YCo6Ge6 [No. 71]; r2SCAN meta-GGA; unscreened plasma frequency: 2.09 eV; rms Fermi velocity ⟨v_F²⟩^(1/2): 3.31 ×10⁵ m/s; ρ_0λ product: 39.1 ×10⁻¹⁶ Ω m²; ω_p,min: 1.49 eV; maximum plasma frequency: 2.68 eV; ρλ product along the best axis: 25.0 ×10⁻¹⁶ Ω m²
zinc-blende CdTe [F-43m], As on Te's site next to a vacancy of Cd; HSE06 hybrid DFT (remark: As_Te–v_Cd(+3) can rearrange into a lower defect; As_Te–v_Cd can rearrange into a lower defect; the host may rearrange around As_Te(+1)); binding energy for Fermi energy at the valence band edge (energy released on pairing): 2.39 eV
MgZnS2 [P-4m2], In substituting for Zn, 1 in 8; DFT (PBEsol); net spin magnetization integrated over the cell: 0.926 Bohr magnetons; highest spin magnetic moment among all atomic sites: 0.212 Bohr magnetons
As in place of Ge or Si at the interface of NiSi0.5Ge0.5(010) on Si0.5Ge0.5(001), 1.62×10¹⁴ per cm²; r2SCAN meta-GGA (remark: a nearly equal site gives another shift; an idealized interface; this method failed its lab check); n-type Schottky barrier height: 0.40 eV; p-type Schottky barrier height: 0.20 eV
CaZrBi2 [No. 166]; HSE06 hybrid DFT; DOS within ~0.2 eV of E_F: 0.185 states/eV per atom; mean Fermi speed: 6.351 10⁵ m/s; polycrystalline shear modulus in the Voigt-Reuss-Hill approximation: 29.56 GPa; VRH Young's modulus: 74.76 GPa; C11: 90.57 GPa; C12: 27.84 GPa
Sr3RhC4 [No. 12]; r2SCAN meta-GGA; Re(ε) at 633 nm: 5.8; imaginary permittivity ε″ at 633 nm: 5.1
Sb2S3 [R-3m]; r2SCAN+rVV10; bulk modulus B_0: 37 GPa [observed: Sb2S3 (Pnma): bulk modulus 26.9 GPa (pressure-volume equation of state)]
La2Cu2SnSi [P-6m2]; r2SCAN meta-GGA; closest Cu–Si contact distance: 2.54 Å; closest Cu–Sn contact distance: 2.54 Å; closest La–Cu contact distance: 3.23 Å
AuHg2GaTe4 [No. 121]; WC (remark: without LO-TO splitting); top zone-centre optical mode: 200 cm^-1
LiNbCoAl [F-43m]; mBJ; energy at which optical absorption first reaches 10 per micrometre: 1.169 eV; optical reflectivity at a wavelength of 589 nm: 69.90 %; optical constant n at 589 nm: 5.332; extinction coefficient κ (λ = 589 nm): 5.547; optical constant n at 193 nm: 1.653; extinction coefficient κ (λ = 193 nm): 2.515
BiCu3S4 [I-42m]; r2SCAN meta-GGA; Δa/a (%) per 1% ΔV/V: 0.32; axial strain ε_c (%) at a volume strain of 1%: 0.37
Ba3Cu2Ga3 [No. 12]; r2SCAN meta-GGA; unscreened plasma frequency: 3.00 eV; rms Fermi velocity ⟨v_F²⟩^(1/2): 3.87 ×10⁵ m/s; ρ_0λ product: 22.8 ×10⁻¹⁶ Ω m²; ω_p,min: 2.23 eV; maximum plasma frequency: 3.71 eV; ρλ product along the best axis: 15.8 ×10⁻¹⁶ Ω m²
Ta3Ru3Pd2 [Pmmm], -2.25% biaxial strain in the (100) plane; WC; DOS within ~0.2 eV of E_F: 0.738 states/eV per atom
Hf0.53La0.38Zr0.09O1.81 glass; r2SCAN+rVV10 (remark: a learned potential made the glass; this method failed its lab check; its conductivities tend to be low); Allen–Feldman thermal conductivity κ_AF at T = 600 K: 0.896 W/(m K)
NZP-type RbTi2(PO4)3; r2SCAN meta-GGA; hull distance: 0.0 meV per atom; cohesive energy per atom: 5.81 eV per atom; density ρ: 3.26 g/cm3
BeGeN2 [I-42d]; r2SCAN meta-GGA; maximum phonon frequency: 924 cm^-1; ω_LO,max at Γ: 924 cm^-1; arithmetic mean of the phonon frequencies: 545 cm^-1; θ_D (from mean phonon frequency): 1046 K; largest phonon band gap: 74 cm^-1; ZPE: 101.4 meV per atom
Li3Tl3PdO8 [No. 166]; r2SCAN shifted to the HSE06 gap; computed blueshift of the absorption onset from the bandgap: 0.86 eV; direct absorption onset at α = 10 μm⁻¹: 3.74 eV; α_dir(589 nm): 0.00 per μm; maximum theoretical PV efficiency for a 0.5-micrometer-thick absorber (direct absorption only): 6.3 %
Ag2ZnSnS4 [No. 121]; r2SCAN+rVV10; mean atomic volume: 22.6 Å³ per atom
MnAuS2 [No. 166]; r2SCAN meta-GGA; N(E_F) with SOC: 0.34 per eV per atom
Ac2MgHfO6 [No. 14]; r2SCAN meta-GGA; formation energy: -3.63 eV per atom
cubic LiZnN(110) with a cubic RuGe(110) overlayer; r2SCAN+rVV10; work per unit area to separate the interface into two free surfaces: 2.06 J m⁻²; shortest interatomic distance across the interface: 1.89 Å; interface dipole (ID): 1.72 eV
NaBC6H3F5 [No. 4]; r2SCAN+rVV10; mean on-site force constant Φ_ii of Na: 43 N/m; mean on-site force constant Φ_ii of B: 502 N/m; mean on-site force constant Φ_ii of C: 766 N/m; mean on-site force constant Φ_ii of H: 142 N/m; mean on-site force constant Φ_ii of F: 262 N/m
VFe3Co [No. 11]; r2SCAN meta-GGA; closest Fe–Co contact distance: 2.44 Å; closest V–Fe contact distance: 2.48 Å; smallest iron–iron separation d_min: 2.49 Å
La–Si–O glass (18.2 at.% La, 18.2 at.% Si and 63.6 at.% O), O-site C (C_O), ⟨…⟩ over sites; HSE06 hybrid DFT (remark: this method failed its lab check; a learned potential made the glass); E(1−/2−) - E_VBM: 3.75 eV; E_CBM - E(1−/2−): 2.09 eV; E(1+/1−) - E_VBM: 3.24 eV; E_CBM - E(1+/1−): 2.59 eV; E(0/2−) - E_VBM: 3.56 eV; E_CBM - E(0/2−): 2.27 eV